DFT results

Within r2SCAN+U, Cs2Rb4ZnFeO5 [No. 8] is found to have a magnetic moment of 0.00 μB per atom. CaPd2AsP3 [Imm2] (+1.2% biaxial strain in the (001) plane) was studied in DFT-PBEsol, where its lowest optical phonon at the zone centre (negative if imaginary) equals 34.75 cm⁻¹. Within r2SCAN+rVV10, AmBrCl2 [No. 6] is found to have an electron effective mass of 24.00 electron masses. K2NiRh2O6 [No. 12] was studied in r2SCAN+U, where its electron density of states mass equals 7.0 m_e, its effective density of conduction states at 300 K equals 4.6e+20 per cm³, its distance to the next conduction band of its spin equals 0.14 eV, its distance to the conduction bottom of the other spin equals 1.97 eV, its hole mass equals 3.6 m_e and its hole density of states mass equals 4.4 m_e. Within DFT-HSE06, a Vac_O center in orthorhombic bismuth titanate [No. 41] (Wyck. 8b, frac. coords. 0.06 0.18 0.44) (remark: further charges may be stable; By its imaginary polar vibration the perfect crystal would distort at 0 K, and these numbers are for the undistorted form) is found to have a transition level above valence band (+2/0) of 2.96 eV and a transition level below conduction band (+2/0) of 0.92 eV. Within DFT-r2SCAN, CoNi2Pt [No. 8] is found to have a states at the Fermi level of 0.99 per eV per atom. the (110) sodalite-type Sr4Al6O12Se surface was studied in DFT-r2SCAN, where its surface ionization energy equals 3.80 eV. Within r2SCAN+D3(BJ), tetragonal calcium titanium oxide [No. 140] (uniaxial strain ∥ [110]: +1.5%) is found to have a volume of 11.2 Å³ per atom. Measurements on unstrained CaTiO3 (I4/mcm) find a volume of 11.76 Å³/atom (298 K, diffraction).